Computed values

formula & symmetry & system & experiment & theory & remark & result \\
\hline
Zr6SnSb2 & P-62m & - & - & r2SCAN meta-GGA & - & formation enthalpy -0.66 eV/atom \\
ScRh6Ga5 & Cmmm & - & - & r2SCAN meta-GGA & - & unscreened Drude ħω_p 3.92 eV; lowest principal unscreened plasma frequency 3.44 eV; lowest bulk plasmon energy 18.88 eV; solar absorptance αs (opaque) 50 %; T_vis of a 10 nm film 28 %; hyperbolic bandwidth 0.00 eV \\
Sr(ClO3)2 & Fdd2 & - & density = 3.15 g/cm³ (288 to 298 K) & r2SCAN meta-GGA & - & convex hull distance ΔE_hull 115 meV atom⁻¹; crystal binding energy relative to isolated atoms 3.24 eV/atom; crystallographic density Dx 3.11 g/cm^3 \\
MgZrSb & I4/mmm & - & - & r2SCAN, with independent particles & - & optical constant k of the film at 193 nm 2.55; 193 nm refractive index (RI) of the film 1.15; film thickness required to reach an optical density of 3 at 193 nm 43 nm \\
RbPbPS4 & P2_12_12_1 & - & - & r2SCAN meta-GGA & signs depend on the cell's orientation & second harmonic generation (SHG) coefficient d14 0.69 pm/V \\
CeGdO2Te & I4mm & - & - & r2SCAN meta-GGA & - & Gd 4f PDOS per atom integrated over occupied states 7.1; DOS-weighted average of E − E_VBM over occupied Gd 4f states -5.70 eV; O 2p PDOS per atom integrated over occupied states 4.7; DOS-weighted average of E − E_VBM over occupied O 2p states -4.94 eV; Te 5s PDOS per atom integrated over occupied states 1.7; DOS-weighted average of E − E_VBM over occupied Te 5s states -11.43 eV \\
rock-salt CaSe & Fm-3m & on the r2SCAN+rVV10 structure & band gap = 3.85 eV & r2SCAN+rVV10 with independent particles and HSE06's gap, where absorption reaches 1 per μm & by direct transitions alone, 1.05 eV above the indirect gap & calculated optical band gap 4.01 eV \\
Cs2Ac2ZrSe6 & C2/m & - & - & r2SCAN+rVV10 & - & average Bader charge of Cs 0.80 e; average Bader charge of Ac 1.99 e; average Bader charge of Zr 2.10 e; average Bader charge of Se -1.28 e \\
ZrCu2As2 & P-3m1 & - & - & r2SCAN meta-GGA & - & size of the Cu NMR quadrupolar coupling CQ 2.68 MHz; highest nuclear quadrupole resonance frequency of copper 1.34 MHz; principal component of the electric field gradient at the arsenic site 1.34 ×10²¹ V/m²; quadrupole asymmetry parameter for arsenic 0.00; size of the As NMR quadrupolar coupling CQ 10.0 MHz; highest nuclear quadrupole resonance frequency of arsenic 5.02 MHz \\
KLuO2 & R-3m & - & - & r2SCANh & - & formation enthalpy -3.02 eV/atom \\
Ba23Sr6CuO30 & P1 & - & - & PBE0 & - & calculated E_gap 3.40 eV \\
Al2SeO6 & P4_2/mnm & temperature: 300 & - & r2SCAN meta-GGA & - & r2SCAN-BTE phonon thermal conductivity at 300 K, maximised over all directions 42.42 W/mK; direction-averaged phonon thermal conductivity of the isotopically pure crystal at 300 K from the Boltzmann transport equation with r2SCAN 38.95 W/mK; four-phonon contribution to the total scattering rate of heat-carrying phonons at 300 K (BTE, r2SCAN) 2.2 %; cutoff MFP giving half of the total lattice thermal conductivity at 300 K by the BTE with the r2SCAN meta-GGA 74.7 nm; lattice thermal conductivity κa at 300 K from r2SCAN BTE calculations 35.52 W/mK; b-axis lattice thermal conductivity at 300 K from the Boltzmann transport equation with r2SCAN 35.52 W/mK \\
SrNbVO6 & P3 & - & - & r2SCAN meta-GGA & - & highest longitudinal-optic (LO) polar mode frequency 838 cm^-1 \\
Y2Ga2Se & R-3m & (0001) plane strained biaxially by +3% & - & MGGAC & - & electronic density of states near the Fermi level (within about 0.2 eV) 0.216 states/eV per atom \\
Li2TlSbBr6 & R-3 & - & - & r2SCAN meta-GGA & - & volume 33.1 A^3/atom \\
Mn12Rh4N & P2/m & - & - & r2SCAN meta-GGA & - & spontaneous magnetization 0.88 T; Fermi-level spin polarization 5 % \\
BaSrPd & C2/m & - & - & r2SCAN+rVV10 & - & ε2^inter(0.5 eV) 44; ε2^inter(0.75 eV) 27; ε2^inter(1 eV) 20; ε2^inter(1.25 eV) 16; ε2^inter(1.5 eV) 15; ε2^inter(2 eV) 8.0 \\
Tl3Bi2CrSe6 & C2/m & - & - & r2SCAN+rVV10 & - & electron effective mass 0.42 m_e \\
Sr2PdCu6Si & R-3m & - & - & r2SCAN meta-GGA & - & principal component of the electric field gradient at the strontium site -3.29 ×10²¹ V/m²; quadrupole asymmetry parameter for strontium 0.00; size of the Sr NMR quadrupolar coupling CQ 24.2 MHz; highest nuclear quadrupole resonance frequency of strontium 4.04 MHz; principal component of the electric field gradient at the palladium site -11.6 ×10²¹ V/m²; quadrupole asymmetry parameter for palladium 0.00 \\
GaxFe1−xN (x = 0.75) & F-43m & random substitutional alloy & - & r2SCAN meta-GGA & - & volume 11.4 A^3/atom \\
Ba3Sr3Ag2Zn & Amm2 & - & - & r2SCAN meta-GGA & - & principal component of the electric field gradient at the silver site -3.72 ×10²¹ V/m²; quadrupole asymmetry parameter for silver 0.22; principal component of the electric field gradient at the zinc site 0.58 ×10²¹ V/m²; quadrupole asymmetry parameter for zinc 0.30; size of the Zn NMR quadrupolar coupling CQ 1.72 MHz; highest nuclear quadrupole resonance frequency of zinc 0.508 MHz \\
Ni4Rh2Cu3 & C2/m & - & - & r2SCAN meta-GGA & - & spontaneous magnetization 0.52 T; Fermi-level spin polarization -67 % \\
C22H30N12NiO8 & P-1 & - & - & r2SCAN+rVV10 & - & local magnetic moment on Ni 1.64 μ_B \\
InAs0.1875P0.8125/In0.875Ga0.125As0.1875P0.8125 on InP(001) & - & - & - & HSE06+SOC & - & conduction band offset ΔEc (positive if lower in the first layer) 0.011 eV; valence band offset ΔEv (positive if lower in the second layer) 0.008 eV; calculated Eg(first layer) 1.166 eV; calculated Eg(second layer) 1.185 eV \\